{"formula": "Mg4N2Se", "sg": "R-3m, #166", "xc": "r2SCANh", "energy of formation [eV/atom]": -0.9}
{"formula": "GdPd", "sg": "Cmcm, #63", "experiment": "formation enthalpy -165 kJ/mol (by direct synthesis calorimetry)", "xc": "r²SCAN", "energy of formation [eV/atom]": -0.8}
{"formula": "VWB4", "sg": "P63mc, #186", "case": "spin-restricted", "xc": "GGA-PBE", "energy of formation [eV/atom]": -0.5}
{"formula": "MgOs3B4", "sg": "Cmcm, #63", "xc": "r²SCAN", "energy of formation [eV/atom]": -0.3}
{"formula": "Zr2MoRh", "sg": "Fm-3m, #225", "xc": "r2SCAN+rVV10", "energy of formation [eV/atom]": -0.4}
{"formula": "BiI3", "sg": "R-3c, #167", "experiment": "BiI3 (R-3): formation enthalpy -0.39 eV per atom (at 298 K)", "xc": "r2SCAN+rVV10", "energy of formation [eV/atom]": -0.5}
{"formula": "Ca6CuGe", "sg": "Pmc21", "xc": "r²SCAN", "energy of formation [eV/atom]": -0.2}
{"formula": "YMgAl", "sg": "P-62m, #189", "xc": "LDA", "energy of formation [eV/atom]": -0.3}
{"formula": "LiMn6Ge4Si2", "sg": "P6/mmm, #191", "xc": "r²SCAN", "energy of formation [eV/atom]": -0.2}
{"formula": "Rb2PtICl3", "sg": "Amm2, #38", "xc": "r2SCAN+rVV10", "energy of formation [eV/atom]": -1.5}
{"formula": "RbHgSb", "sg": "P63/mmc, #194", "xc": "optB86b-vdW", "energy of formation [eV/atom]": -0.4}
{"formula": "eulytine (Bi4Si3O12)", "xc": "r²SCAN", "energy of formation [eV/atom]": -2.2}